1. antimony monophosphide in C2: DFT-HSE06 calculated electronic band gap 0.0 eV
2. α-elemental tin, (110)-plane biaxial strain: -1%: DFT-HSE06 calculated electronic band gap 0.0 eV [observed: unstrained Sn (α (gray tin), Fd-3m): band gap = 0.0 eV (zero-gap)]
3. In2SiS3 in P-1: DFT-HSE06 calculated electronic band gap 1.8 eV
4. monoclinic barium bismuth oxide in C2/m, uniaxial [001] strain of +4.5%: DFT (LDA) (remark: doubtful: the gap is so narrow that the bands may be crossed or inverted) calculated electronic band gap 0.1 eV
5. YScV2O8 in I-4: evGW@r2SCAN calculated electronic band gap 5.3 eV
6. HgAl2Se2 in C2/m: DFT-PBEsol calculated electronic band gap 1.1 eV
7. Bi0.467Sb1.533Te3 in R-3m, random alloy: DFT-HSE06 calculated electronic band gap 0.5 eV
8. SO2 in Fm-3m: TASK calculated electronic band gap 0.2 eV
9. Ca2Ga1.286Al0.714O5 in Ima2, disordered solid solution: DFT-HSE06 calculated electronic band gap 4.5 eV
10. samarium oxide bromide in P4/nmm: OFR2 calculated electronic band gap 0.0 eV
11. Cd3ZnHg2O6 in C2/c: DFT-HSE06 calculated electronic band gap 1.9 eV
12. Lu2MgS4 in Fd-3m: GW (G0W0@r2SCAN) calculated electronic band gap 3.7 eV
13. Fr2RbRuF6 in Fm-3m: DFT-HSE06 calculated electronic band gap 2.7 eV
14. PbTi2O5 in Pmmn, lattice parameters set to CaTi2O5 values: DFT-HSE06 calculated electronic band gap 3.4 eV
15. CsBa7Bi3Se3 in R3: DFT-HSE06 calculated electronic band gap 1.5 eV
16. NiPS3 in C2/m, on the r2SCAN+rVV10 structure: HISS calculated electronic band gap 3.6 eV [observed: band gap = 1.8 eV (monoclinic layered, single crystal, spectroscopic ellipsometry)]